Calculated properties

Compound & Space group & System & Theory & Remark & Result & experimental value \\
\hline
PtIn₂ & Fm-3m & - & r2SCAN & - & vibrational Helmholtz free energy at 50 K 19 meV/atom; vibrational Helmholtz free energy at 100 K 13 meV/atom; vibrational Helmholtz free energy at 200 K -14 meV/atom; vibrational Helmholtz free energy at 298 K -54 meV/atom; vibrational Helmholtz free energy at 600 K -218 meV/atom; vibrational Helmholtz free energy at 1000 K -495 meV/atom & - \\
lead metastannate & R-3 & - & HSE06 & - & computed Eg^dir 4.23 eV & PbSnO3 (Fd-3m): band gap 2.8 eV (powder, UV-vis diffuse reflectance) \\
Y₃Cu₃SiGe₂ & P-62m & - & PET-OMat-S (machine-learned potential) & - & wavenumber of the lowest-lying optical phonon at the Brillouin zone centre (negative if imaginary) 96.30 cm-1 & - \\
HfZr₃ & P6₃/mmc & - & r2SCAN & - & number of electrons per f.u. not assigned to any atom 0.03 & - \\
RbCaSb & P4/nmm & at a temperature of 300 K & r²SCAN+rVV10 & - & a-axis lattice thermal conductivity 2.0 W/(m K); lattice thermal conductivity along the b axis 2.0 W/(m K); lattice thermal conductivity κl in the c direction 1.1 W/(m K) & - \\
Cd₀.₇₅Zn₀.₂₅SnAs₂ & I-42d & randomly mixed alloy & r²SCAN+rVV10 & - & average volume per atom 27 A^3/atom & - \\
Mn₃In₄Cl₁₀ & I4/mmm & - & r²SCAN+U+rVV10 & - & DOS effective mass md* of the conduction band 1.6 m_e; effective density of states in the conduction band at room temperature 5.1e+19 per cm³; energy separation to the next conduction band of the same spin 0.00 eV; hole mass 2.8 m_e; hole DOS effective mass 3.5 m_e; hole effective density of states (Nv) at room temperature 1.6e+20 per cm³ & - \\
Cs₂TlCd₂Cl₇ & I4/mmm & - & r²SCAN+rVV10 shifted to the HSE06 gap & - & direct absorption edge (α = 1 μm⁻¹) 4.52 eV; computed E_onset − Eg 0.61 eV; direct absorption edge (α = 10 μm⁻¹) 5.94 eV; coefficient of direct absorption for 589 nm light 0.00 per μm; photovoltaic efficiency limit of a 0.5 μm film from direct optical transitions 0.0 % & - \\
Li₂PtH₄ & I4/mmm & - & r2SCAN & - & Eg (r2SCAN, no SOC) 2.29 eV & - \\
YInSc₂Al₂N₆ & Cm & applied [001]–[010] shear of +3% & PBEsol & - & E_strain 4.916 meV/atom; shear stress τ 4.765 GPa & - \\
NaAgSnBr₄ & Imma & - & r²SCAN+rVV10 & - & CBM effective mass 0.51 m_e & - \\
SrSn5Te6 & C2/m & - & HSE06 & - & CBM effective mass 0.14 m_e & - \\
orthorhombic tungsten monoboride & - & - & r2SCAN & - & EFG Vzz (W) 4.38 ×10²¹ V/m²; ηQ(W) 0.49; EFG Vzz (B) -0.26 ×10²¹ V/m²; ηQ(B) 0.50; absolute value of eQV_zz/h at the boron nucleus 0.254 MHz; frequency of the uppermost B NQR line 0.132 MHz & - \\
Ca₂Pd₃InGe₄ & P-4m2 & - & r2SCAN & - & DOS at EF 0.43 per eV per atom & - \\
rock salt lanthanum monoarsenide (1 1 1) & Fm-3m & terminated by a half layer of As over La & r²SCAN+rVV10 & - & out-of-plane displacement of outer arsenic atoms (positive away from the slab centre) -0.34 Å & - \\
Ra₂PbO₄ & I4/mmm & at a temperature of 300 K & r2SCAN & - & upper cut-off frequency enclosing 50% of the integrated spectral thermal conductivity κ(ω) 39 cm-1; upper cut-off frequency enclosing 90% of the integrated spectral thermal conductivity κ(ω) 221 cm-1 & - \\
α-Al(100)/rhombohedral Ca₂AsI(10-14) & - & - & r²SCAN+rVV10 & - & closest atomic contact across the interface 2.77 Å; dipole-induced potential shift at the interface 1.40 eV & - \\
FeSeS & Pmn21 & - & r2SCAN & - & hole Fröhlich coupling constant 0.195; binding energy E_pol of a hole polaron 8.9 meV; effective mass of the hole polaron 0.87 m_e; mean longitudinal optical phonon energy 45 meV & - \\
potassium lutetium pyrophosphate & P2₁/c & - & r2SCAN & - & K0 37 GPa & - \\
NiTi₂O₂(PO₄)₂ & P2₁/c & - & r²SCAN+U & - & K0 114 GPa & - \\
Hf₃PdCu₂Al₃ & P-62m & - & r2SCAN & - & EFG Vzz (Hf) -19.2 ×10²¹ V/m²; ηQ(Hf) 0.34; absolute value of eQV_zz/h at the hafnium nucleus 1564 MHz; frequency of the uppermost Hf NQR line 331 MHz; EFG Vzz (Pd) -5.51 ×10²¹ V/m²; ηQ(Pd) 0.00 & - \\
NbPd₆Ag₅ & Cmmm & - & r2SCAN & - & real part of the relative permittivity at 633 nm -4.6; imaginary permittivity ε″ at 633 nm 36 & - \\
melt-quenched amorphous hafnium aluminum silicon oxide (Al/(Hf+Al+Si) = 0.19, Si/(Hf+Al+Si) = 0.06) & - & - & r²SCAN with HSE06's shift & a learned potential made the glass & computed Tauc band gap 5.533 eV; refractive index (633 nm) 1.997 & - \\
HfTiMoCo & P4mm & - & LDA & doubtful: it includes the strain energy of another functional's geometry & formation energy from the elements -0.2 eV/atom & - \\